Calculated properties

Calculations on Ta2Nb5V5 (space group P2/m) (1 + 1 superlattice) with PET-OMat-S (machine-learned potential) yield a Hill shear modulus of 17.96 GPa, a modulus of elasticity (Hill average) of 52.01 GPa, a Poisson's ratio (Voigt–Reuss–Hill average) of 0.448, a vL (polycrystal) of 4.569 km s⁻¹, an aggregate shear-wave velocity VS of 1.406 km s⁻¹ and a Debye temperature from elastic constants of 187.4 K.
With r2SCAN+U, we obtain for double perovskite NiO6Sr2Te (space group C2/m, #12) a 11 component of the elastic stiffness tensor in Voigt notation of 256 GPa, a 12 component of the elastic stiffness tensor in Voigt notation of 83.5 GPa, a 13 component of the elastic stiffness tensor in Voigt notation of 95.2 GPa, a 22 component of the elastic stiffness tensor in Voigt notation of 252 GPa, a 23 component of the elastic stiffness tensor in Voigt notation of 85.1 GPa and a 33 component of the elastic stiffness tensor in Voigt notation of 253 GPa.
Calculations on Cd_Ag in AgGaTe3Zn (space group Cm, #8) with a hydrogen-like model (on r2SCAN+rVV10's band mass) (remark: a hydrogen-like estimate) yield a DD-RSH-CAM donor transition level below the conduction band minimum of 0.01 eV and a distance of the deepest charge transition level from the closer band edge, calculated with DD-RSH-CAM of 0.01 eV.
With HSE06, we obtain for Sb_Sn in chalcopyrite As2CdSn a (1+/0) level relative to the valence band maximum of 0.28 eV and a (1+/0) level's depth below the conduction band minimum of 0.00 eV.
With r2SCAN+U, we obtain for Rb2UOCl5 (space group I4mm) an E above hull of 34 meV per atom and a calculated density of 3.67 g/cm3.
Calculations on Y3PtIn3Ge2 (space group P-62m) with r2SCAN yield a bulk modulus B0 of 84 GPa.
Calculations on TaInS2 (space group P-6m2) with r2SCAN yield an electronic MFP λe (T = 300 K) of 6.012 nm.
Calculations on cubic CsF3Mn with r2SCAN+U and HSE06 yield a centre of the most intense infrared absorption band of 197 cm^-1, an integrated IR intensity (strongest peak) of 762 km/mol, a ΣI_IR of 1155 km/mol and a maximum polar LO phonon wavenumber of 402 cm^-1.
With r2SCAN, we obtain for In3Mg3Rh2Zn (space group P-62m, #189) a Vzz at the Zn nucleus of 3.75 ×10²¹ V/m², an EFG asymmetry parameter η at the Zn site of 0.00, a magnitude of e²qQ/h at the Zn site of 11.1 MHz, a frequency of the uppermost Zn NQR line of 3.32 MHz, a Vzz at the In nucleus of 14.5 ×10²¹ V/m² and an EFG asymmetry parameter η at the In site of 0.34.
Calculations on Y2PtAl6 (space group P-3m1) with r2SCAN yield an ωp of 4.04 eV, a square root of the mean-square Fermi velocity of 5.37 ×10⁵ m/s, a ρλ of 17.1 ×10⁻¹⁶ Ω m², a minimum unscreened plasma frequency of 3.94 eV, an ωp,max of 4.09 eV and a product of bulk resistivity and mean free path (ρ0λ) along the optimal axis of 16.8 ×10⁻¹⁶ Ω m².
With HSE06, we obtain for BaCd2CoF8 (space group P2/m) a calculated Eg of 3.60 eV.
Calculations on Ir3Mn (space group Pm-3m, #221) with r2SCAN yield a cell volume per atom of 13.9 Å3/atom.
Calculations on Cl4In2NaTl (space group P2/m, #10) with PBEsol yield a cell volume per atom of 29.0 Å3/atom.
Calculations on Lu2ZnPtO6 (space group C2/m) (on the lattice of La2ZnPtO6) with PBEsol yield a calculated Eg of 1.42 eV.
With SevenNet-l3i5 (machine-learned potential), we obtain for Rh2Ni3 (space group Immm) a lowest optical phonon frequency at Γ (imaginary shown as negative) of 89.36 cm^-1.
With r2SCAN+rVV10, we obtain for AcEuS2 (space group P4/mmm, #123) an unscreened Drude plasma frequency ħω_p of 3.94 eV, a lowest plasmon energy of 2.19 eV, a width of the transparency window above the plasmon of 0.00 eV, a Q_LSP (−ε′/ε″) at 633 nm of 0.97, a fraction of incident sunlight absorbed by an opaque specimen of 49 % and a VLT (10 nm film) of 86 %.
Calculations on MgPd2Al9 (space group I41/amd) with r2SCAN yield a NN Pd–Al separation of 2.60 Å, a shortest Al–Al distance of 2.65 Å and a NN Mg–Al separation of 3.21 Å.
With r2SCAN + spin-orbit coupling, we obtain for Se3Zr (space group P21/m, #11) (remark: The undoped crystal's own electrons and holes change the coefficient by 10 μV/K or more up to 10¹⁸ per cm³ at 600 K and up to 10¹⁹ at 900 K, and the second set's often at heavier doping and lower temperature too. Those values, of which some even have their sign reversed, hang on the gap, and on giving electrons and holes the same relaxation time. r2SCAN usually makes a gap too narrow. HSE06 gives these bands a gap of 0.93 eV) a smallest principal value of intrinsic σ/τ at 300 K of 1.5e-05 ×10¹⁸ per Ω m s, a smallest principal value of intrinsic σ/τ at 600 K of 0.0066 ×10¹⁸ per Ω m s and a smallest principal value of intrinsic σ/τ at 900 K of 0.056 ×10¹⁸ per Ω m s.
With r2SCAN, we obtain for AlBC (space group P-6m2, #187) a volume-normalized absorption cross section of a small nanosphere in water (400–700 nm) of 8.2 μm²/μm³ and a volume-normalized absorption cross section of a small nanosphere in water (700–1350 nm) of 2.0 μm²/μm³.
With PET-OMat-S (machine-learned potential), we obtain for c-Zr3N4 (space group I-43d) (+0.5% biaxial strain in the (110) plane) a cell volume per atom of 11.2 Å3/atom. Experiment gives unstrained Zr3N4 (I-43d) a volume of 10.94 Å³/atom (diffraction).
Calculations on P2/c YTaO4(001) on F-43m ZnSe(110) with r2SCAN+rVV10 yield a work of separation of 0.74 J m-2, a shortest interatomic distance across the interface of 1.98 Å and a dipole-induced potential shift at the interface of 0.05 eV.
With r2SCAN, we obtain for Ag2CaO12P4 (space group P4/nbm, #125) a Vzz at the P nucleus of -7.82 ×10²¹ V/m² and an EFG asymmetry parameter η at the P site of 0.65.
With the study of a defect (r2SCAN, against HSE06's band edges), we obtain for Si on P's site in Be2Ge2AsP3 (space group C2) a defect formation energy at mid-gap under the most favorable growth conditions of 1.54 eV.
Calculations on B_C in CHo2N6Si4 (space group P21/c, #14) (growth conditions giving the lowest defect formation energy) with r2SCAN with HSE06 band edges yield a defect formation energy at mid-gap of 1.32 eV.
Calculations on La2MoO2 (space group I4/mmm, #139) with LAK (remark: doubtful: a missing or small moment may come from starting with too little spin, or none) yield a DOS within ~0.2 eV of EF of 0.915 states/eV per atom.
With r2SCAN, we obtain for AuLaY (space group P4/nmm, #129) an ωp of 3.59 eV, a square root of the mean-square Fermi velocity of 4.02 ×10⁵ m/s, a ρλ of 16.0 ×10⁻¹⁶ Ω m², a minimum unscreened plasma frequency of 3.27 eV, an ωp,max of 4.17 eV and a product of bulk resistivity and mean free path (ρ0λ) along the optimal axis of 12.8 ×10⁻¹⁶ Ω m².
With r2SCAN, we obtain for a N3Sc2Ti(001) slab (space group I4/mmm, #139) (remark: on (001), N next to Sc, H to N and Sc) a r2SCAN activation energy for dissociation of adsorbed NH3 of 0.68 eV, an activation barrier Ea for dissociative adsorption of NH3(g) calculated with the r2SCAN functional of 0.11 eV and a r²SCAN transition state energy for dissociative chemisorption of NH3 of 0.113 eV.
Calculations on CaCrMg30O32 (space group P4/mmm, #123) with r2SCAN+U yield a magnetic moment per atom of 0.06 Bohr magnetons per atom.
Calculations on CeNa3Np2Se6 (space group C2/m, #12) with r2SCAN+rVV10 yield an E above hull of 0.0 meV per atom, an atomisation energy per atom of 4.62 eV/atom, a calculated density of 5.95 g/cm3 and an energy of formation including the spin-orbit interaction of -1.772 eV/atom.
With r2SCAN+rVV10, we obtain for Cs2Rb2ZnAs2 (space group R-3m) (at 300 K) a lattice thermal conductivity along the a axis within a single 100 nm grain of 0.63 W/mK, a b-axis lattice thermal conductivity of a single 100 nm grain of 0.63 W/mK and a c-axis κph within one 100 nm crystallite of 0.46 W/mK.
With vdW-DF3-opt2, we obtain for face-centered cubic Au an a of 4.122 Å. In the lab, it shows a = 4.079 Å (fcc, 298 K, X-ray diffraction).
Calculations on ScNi4Bi (space group F-43m) with r2SCAN yield a calculated density of 9.67 g/cm3.